Formula	Symmetry	System	Functional	Cell volume per atom [Å^3/atom]	experimental value
SrBaSi	No. 216	-	LDA	37.0	-
beta-AgI	P63mc	-	GGA-PBEsol	33.6	volume 34.03 Å³/atom (diffraction)
Zr2CoRh	Pmc21	-	r²SCAN	17.2	-
Nb₃ScSe₆	No. 193	-	r²SCAN	21.5	-
MoHfTe₄	No. 3	-	r2SCAN+rVV10	28.0	-
aluminum tantalate	No. 109	-	HSE06	10.3	AlTaO4 (C2/m): volume 11.73 Å³/atom (diffraction)
zinc cyanamide	No. 194	-	PET-OMat-S (machine-learned potential)	11.0	ZnCN2 (I-42d): volume 13.16 Å³/atom (293 K, diffraction)
BiIn₂Pd₅	No. 139	-	r²SCAN	17.5	-
SnGe₄C	No. 8	-1.5% axial strain in the [001] direction	GGA-PBEsol	20.1	-
CuNCO	No. 63	under 8 GPa pressure	SevenNet-l3i5+D3(BJ) (machine-learned potential)	10.7	-
CdₓZn₁₋ₓS (x = 0.25)	No. 186	disordered solid solution	r2SCAN+rVV10	20.7	-
TaIn₆Ni₁₂Te₁₂	No. 11	-	r2SCAN+rVV10	20.4	-
Ag₂Cu₃	No. 129	-	r²SCAN	13.8	-
PaYK₂Se₄	No. 10	-	r2SCAN+rVV10	29.0	-
MoMn2AlB4	Pmmm	-	GGA-PBEsol	9.0	-
CePb₂Cs₃Se₆	No. 12	-	r2SCAN+rVV10	34.1	-
BaK2SnS2Se2	C2	-	r²SCAN	34.2	-
CuYLa₂O₆	No. 10	-	AM05	14.0	-
Lu₃O₂F₅	No. 62	-	r²SCAN	12.2	-
Ba4PTe2I	I4/mmm	-	r²SCAN	42.5	-
Au(TeO3)Br	P-1	-	r2SCAN+rVV10	18.9	-
ScBi₃O₇	No. 20	-	r²SCAN	14.2	-
Zn₁₆Mg₁₀CuLiTe₂₇	No. 160	-	r²SCAN	29.9	-
Hf₂C	No. 162	-	r²SCAN	16.2	-